hexagonal BaAl2O4 (P6_3, no. 173), Ba_i by r2SCAN with HSE06 band edges (remark: further charges may be stable) → (+1/+2) CTL above the VBM 5.12 eV, (+1/+2) CTL below the CBM 0.68 eV
In4SnS4 (Pa-3, no. 205) by DFT (r2SCAN) → total magnetic moment per atom 0.0 μ_B/atom
Y4Ni3Ga16 (P4/mmm) by DFT (r2SCAN) → ε2^inter(3 eV) 19, ε2^inter(5 eV) 8.0
AuBiOSe (Cmme) by SCAN → average DOS within approximately ±0.2 eV of the Fermi level 0.029 states/eV per atom
C22H20Ag2F6N4O6S2 (P-1, no. 2) by r2SCAN with spin–orbit coupling → SOC-induced valence-band spin splitting 0.00 meV, valence-band spin-splitting strength αv 0.00 eV Å, conduction-band spin splitting Δc 0.00 meV, conduction-band spin-splitting constant α 0.00 eV Å
rock-salt ScN (Fm-3m, no. 225) by r2SCAN+rVV10 → V/N 11 Å³/atom; vs measured: volume 10.94 Å³/atom (diffraction)
BaTaS3 (P63/mmc), holes by r2SCAN with spin–orbit coupling (remark: The undoped crystal's own electrons and holes change the coefficient by 10 μV/K or more up to 10²¹ per cm³ at 300 K, up to 10²¹ at 600 K and up to 10²¹ at 900 K, and the second set's often at heavier doping and lower temperature too. Those values, of which some even have their sign reversed, hang on the overlap, and on giving electrons and holes the same relaxation time. r2SCAN can close a real gap) → Seebeck coefficient at 300 K and a carrier concentration of 1e+18 cm⁻³ 0 μV/K, Seebeck coefficient at 300 K and a carrier concentration of 1e+19 cm⁻³ 0 μV/K, Seebeck coefficient at 300 K and a carrier concentration of 1e+20 cm⁻³ -1 μV/K, Seebeck coefficient at 300 K and a carrier concentration of 1e+21 cm⁻³ -3 μV/K
Fe8Sn (I4/mmm, no. 139) by DFT (r2SCAN) → volume magnetization μ0M 2.16 T, spin polarisation at the Fermi level -52 %
CsLiI2 (P4/nmm, no. 129), neutral Vac_Li, 64-atom host supercell by DFT (r2SCAN) → average nearest-neighbor outward relaxation at the defect site 0.087 Å, maximum displacement of a host atom from its unrelaxed position 0.146 Å
C2H7MnO8P (P2_1/c, no. 14) by r2SCAN+U+rVV10 → mean net atomic charge of Mn from Bader analysis 1.62 e, mean net atomic charge of H from Bader analysis 0.57 e, mean net atomic charge of C from Bader analysis 0.83 e, mean net atomic charge of P from Bader analysis 3.64 e, mean net atomic charge of O from Bader analysis -1.36 e
TiMnFeAl (F-43m, no. 216) by DFT (r2SCAN) → V/N 13 Å³/atom
Cs6U5O12(AsO4)4 (P-1, no. 2) by DFT (r2SCAN) → Pugh ratio (K/G) 2.12, longitudinal speed of sound 3.23 km/s, transverse acoustic velocity 1.74 km/s, vm 1.94 km/s, TD 217 K, κph,min 0.52 W/(m K)